{"formula": "Bi₄Si₃O₁₂", "sg": "I4̄3d, cubic", "experiment": "optical gap 4.35 eV (single crystal, transmission cut-off wavelength)", "xc": "an optimally tuned hybrid with spin-orbit coupling", "theoretical band gap Eg [eV]": 5.55}
{"formula": "PbS", "sg": "Cmcm, orthorhombic", "experiment": "PbS (phase not stated): band gap 0.41 eV (bulk value)", "xc": "HSE", "theoretical band gap Eg [eV]": 1.61}
{"formula": "NaSr₂LaSe₄", "sg": "P2/m, monoclinic", "case": "-1% biaxial strain in the (001) plane", "xc": "r²SCAN", "theoretical band gap Eg [eV]": 1.85}
{"formula": "Hg₃Br₂", "sg": "Fdd2, orthorhombic", "xc": "HSE", "theoretical band gap Eg [eV]": 1.94}
{"formula": "CaAl₂Sb₂O₇", "sg": "R3̄, rhombohedral", "xc": "HSE", "theoretical band gap Eg [eV]": 4.42}
{"formula": "AgCdPS₄", "sg": "I4̄, tetragonal", "case": "on the lattice of NaCdPS4", "xc": "HSE", "theoretical band gap Eg [eV]": 2.76}
{"formula": "ZnSc₂SnN₄", "sg": "I4̄, tetragonal", "case": "on the lattice of ZnAl2SnN4", "xc": "DFT-LDA", "theoretical band gap Eg [eV]": 2.46}
{"formula": "VW₂CN₂ (112̄0)", "sg": "P6̄m2, hexagonal", "case": "4.3 Å film", "xc": "HSE", "theoretical band gap Eg [eV]": 0.00}
{"formula": "ordered Sr₀.₅Ca₀.₅Y₂O₄", "sg": "F4̄3m, cubic", "xc": "HSE", "theoretical band gap Eg [eV]": 5.56}
{"formula": "Pr₂Ti₂O₇", "sg": "Fd3̄m, cubic", "xc": "HSE", "remark": "4f levels left out", "theoretical band gap Eg [eV]": 4.45}
{"formula": "DyNi(SO₄)(OH)₃", "sg": "Pnma, orthorhombic", "xc": "HSE", "remark": "4f levels left out", "theoretical band gap Eg [eV]": 5.69}
{"formula": "Rb2KScI6", "sg": "Fm-3m", "xc": "HSE", "theoretical band gap Eg [eV]": 3.52}
{"formula": "KLi₂AcCl₆", "sg": "R3, rhombohedral", "xc": "HSE", "theoretical band gap Eg [eV]": 6.18}
{"formula": "ordered Hg₀.₂₅Cd₀.₇₅Se₀.₅Te₀.₅", "sg": "R3m, rhombohedral", "case": "-1% biaxial strain in the (10-10) plane", "xc": "r2SCANh", "theoretical band gap Eg [eV]": 0.70}
{"formula": "Pb4V2O4(Se2O5)(SeO3)4", "sg": "Fdd2", "case": "on the r2SCAN structure", "xc": "HLE17", "theoretical band gap Eg [eV]": 2.40}
{"formula": "Ba3MgO4", "sg": "Cmmm", "xc": "DSH", "theoretical band gap Eg [eV]": 4.53}
{"formula": "Na₃FeS₃", "sg": "P2₁/c, monoclinic", "xc": "r²SCAN", "theoretical band gap Eg [eV]": 1.57}
{"formula": "TaNb₂S₂Se₄", "sg": "P3m1, trigonal", "case": "on the lattice of TaPt2S2Se4", "xc": "HSE", "theoretical band gap Eg [eV]": 0.00}
{"formula": "ordered Sc₂In₀.₅Al₀.₂₅Ga₀.₂₅", "sg": "Imm2, orthorhombic", "xc": "LAK", "theoretical band gap Eg [eV]": 0.00}
{"formula": "ordered SiTe₀.₅Se₁.₅", "sg": "Cm, monoclinic", "xc": "HSE", "theoretical band gap Eg [eV]": 2.05}
{"formula": "Rb₂Tl₂PbCl₆", "sg": "C2/m, monoclinic", "xc": "HSE", "theoretical band gap Eg [eV]": 4.17}
{"formula": "CsTlGeBr₄", "sg": "I4mm, tetragonal", "xc": "HSE", "theoretical band gap Eg [eV]": 1.64}
{"formula": "Sc₃S₂", "sg": "R3̄m, rhombohedral", "xc": "HSE", "theoretical band gap Eg [eV]": 0.00}
{"formula": "RbAgHfS₃", "sg": "P2₁/m, monoclinic", "xc": "HSE", "theoretical band gap Eg [eV]": 1.84}
{"formula": "Cd2MnI5Cl", "sg": "Cm", "xc": "DSH", "theoretical band gap Eg [eV]": 3.95}
{"formula": "Y3Fe2B2N3", "sg": "I4/mmm", "case": "spins alternating (101) planes", "xc": "GGA-PBEsol", "theoretical band gap Eg [eV]": 0.00}
{"formula": "LiNCO", "sg": "R3̄, rhombohedral", "xc": "HSE", "theoretical band gap Eg [eV]": 6.49}
{"formula": "PbPdTeO₆", "sg": "P3̄1c, trigonal", "xc": "HSE", "theoretical band gap Eg [eV]": 2.27}
{"formula": "CaGeO₃", "sg": "C2/c, monoclinic", "xc": "HSE", "theoretical band gap Eg [eV]": 4.95}
{"formula": "YCuSbO", "sg": "P4/nmm, tetragonal", "xc": "HSE", "theoretical band gap Eg [eV]": 0.00}
{"formula": "Ti₂CdAu", "sg": "P2₁/m, monoclinic", "case": "2 + 2 superlattice", "xc": "BLYP", "theoretical band gap Eg [eV]": 0.00}
{"formula": "Ba12SrCa6", "sg": "R-3", "xc": "r²SCAN", "theoretical band gap Eg [eV]": 0.00}